[r²SCAN+rVV10 with HSE06 band edges] In2Se3-tet on PtSTe: CBO (In₂Se₃-tet relative to PtSTe) = -0.223 eV
[r²SCAN+rVV10] I4/mmm WSi2(110) on Fm-3m K2PdCl6(111) (remark: this method failed a lab check: work of separation): work per unit area to separate the interface into two free surfaces = 1.28 J m⁻²
[the study of adsorption in HSE06 (starting from r²SCAN's structures)] La3Ga14Pb2 in I4/mmm, (001) surface: O adsorption energy (HSE06) = 0.89 eV
[DFT (r2SCAN)] zirconium ruthenium tin silicide (Zr₂Ru₅SnSi₂) in P4/mbm: electric field gradient (EFG) V_zz at silicon nuclei = -1.18 ×10²¹ V/m², η_Q(Si) = 0.85
[DFT (r2SCAN)] AgSc(SeO₃)₂ in Pnma: splitting of the top two valence bands = 0.00 eV
[DFT (r2SCAN)] vanadium nickel carbide (V₄Ni₂C) in Fd3̄m: electric field gradient (EFG) V_zz at nickel nuclei = -3.36 ×10²¹ V/m², η_Q(Ni) = 0.38, Ni quadrupolar coupling magnitude = 13.2 MHz, highest-frequency Ni NQR line = 6.74 MHz, electric field gradient (EFG) V_zz at carbon nuclei = -0.09 ×10²¹ V/m², η_Q(C) = 0.00
[DFT (r2SCAN)] orthorhombic dinickel germanide, for T = 600 K: frequency at 50% cumulative lattice thermal conductivity for 100 nm grains = 76 cm^-1, frequency at 90% cumulative lattice thermal conductivity for 100 nm grains = 191 cm^-1
[DFT (r2SCAN)] cobalt gold sulfide (CoAuS₂) in P2/c: effective mass of electrons = 0.21 m₀
[EV93] Fe2AgGa3 in P4/mmm, spins ferromagnetic: calculated electronic band gap = 0.0 eV
[DFT (r2SCAN)] BaPdAl₃ intermetallic in Cmcm: CIE L* = 78, a* (CIELAB colour) = 0.00, b* coordinate in CIELAB colour space = 11, CIELAB chroma C* = 11
[hybrid DFT (HSE06)] Cd3S2Te in P63mc, (10-10) surface, 7.4 Å film: surface electron affinity χ = 3.9 eV
[r²SCAN with HSE06 band edges] BaSr₂MgSi₂O₈ in P3̄m1, V_Sr center (remark: further charges may be stable): ε(-/2-) − E_v = 1.67 eV, E_c − ε(-/2-) = 4.99 eV
[r²SCAN+rVV10] ytterbium oxychloride in R3̄m: spontaneous magnetization = 0.21 T; vs experiment: saturation moment per atom 0.5333 μB (layered trigonal R-3m, single crystal, in a saturating field, along c, 1.8 K, vibrating sample magnetometry)
[SCAN] Nb₄V₃WAl₄ intermetallic in P2/m (remark: doubtful: it includes the strain energy of another functional's geometry): excess enthalpy over a mechanical mixture of Imma NbVAl and Imma NbWAl = -8.209 meV per atom
[r²SCAN+rVV10 with HSE06 band edges] cadmium zinc selenide (Cd₂ZnSe₃) in Imm2, Seᵢ center: ε(2+/+) − E_v = 0.07 eV, E_c − ε(2+/+) = 1.64 eV, ε(+/0) − E_v = 0.25 eV, E_c − ε(+/0) = 1.46 eV
[DFT (r2SCAN)] Pt₅ZnGa₂ intermetallic in Cmmm: atomic volume = 15 Å³ per atom
[DFT (r2SCAN)] Mg₁₄ZnIn intermetallic in P4/mmm: N(E_F) = 0.39 per eV per atom
[DFT (r2SCAN)] Pb3SnSe3Te in R3m, -1% biaxial strain in the (0001) plane: atomic volume = 30 Å³ per atom
[DFT (r2SCAN)] ScNi2Si3 in I4/mmm: atomic volume = 14 Å³ per atom
[r²SCAN with HSE06 band edges] germanium disulfide in I4̄2d, Ge_S center: ε(2+/0) − E_v = 1.20 eV, E_c − ε(2+/0) = 2.50 eV, ε(0/2-) − E_v = 2.49 eV, E_c − ε(0/2-) = 1.21 eV
[r²SCAN+rVV10] MgTiRuIr in F-43m: atomic volume = 14 Å³ per atom
[PET-OMat-S (machine-learned potential)] InGa₆As₃Sb₄ in R3m: elastic tensor component C44 = 24.90 GPa, ν_VRH = 0.263, empirically estimated Vickers hardness = 3.997 GPa, aggregate compressional wave velocity V_P = 3.969 km/s, transverse elastic wave velocity in the polycrystal = 2.250 km/s, Debye temperature from elastic wave velocities = 244.6 K
[HSE06+D3] CeAl2 in Fd-3m (remark: in its own antiferromagnetic order): total magnetic moment per atom = 0.0 μB/atom
[DFT (r2SCAN)] Sc₂FeAl₃ intermetallic in P6₃/mmc: atomic volume = 17 Å³ per atom
[hybrid DFT (HSE06)] BaSiP2O8 in C2/m, -2.4% biaxial strain in the (001) plane: calculated electronic band gap = 7.4 eV
[r²SCAN+rVV10] C₁₈H₃₂Cl₂CoN₁₂O₄ in P1̄: Co magnetic moment = 2.59 μB
[DFT (r2SCAN)] Mo4Ga2N in P4/mmm: maximum local moment m_max = 0.69 μB, spontaneous magnetization = 0.00 T, spin polarization ratio at the Fermi energy (absolute value) = 0.00 %, magnetic energy difference ΔE = E_other − E_FM (lowest-energy other order) = -14 meV per magnetic atom
[r²SCAN+rVV10] monolayer ZrSe2 on RuAl(110): energy per unit area to separate the interface into unrelaxed slabs = 1.394 J m⁻², height of the monolayer above the substrate surface = 2.325 Å, WF of the contact = 4.847 eV, change in E_vac after adding the 2D layer = 0.207 eV
[DFT (r2SCAN)] La₆Mg₅Ag intermetallic in Cmmm: interband contribution to ε_2 at 0.5 eV = 44, interband contribution to ε_2 at 0.75 eV = 32, interband contribution to ε_2 at 1 eV = 31, interband contribution to ε_2 at 1.25 eV = 33, interband contribution to ε_2 at 1.5 eV = 27, interband contribution to ε_2 at 2 eV = 15
[PET-OMat-S (machine-learned potential)] titanium cobalt nickel germanide (TiCoNi₂Ge₂) in P4mm: wavenumber of the lowest-lying optical phonon at the Brillouin zone centre (negative if imaginary) = 90.91 cm^-1
[DFT (r2SCAN)] Sc₂O₂Se in P3̄m1: atomic volume = 14 Å³ per atom
[HSE06 + spin-orbit coupling] anti-Ruddlesden–Popper Ca₄Bi₂O: Seebeck coefficient S of the undoped material at 600 K = 23 uV/K, Seebeck coefficient S of the undoped material at 900 K = 40 uV/K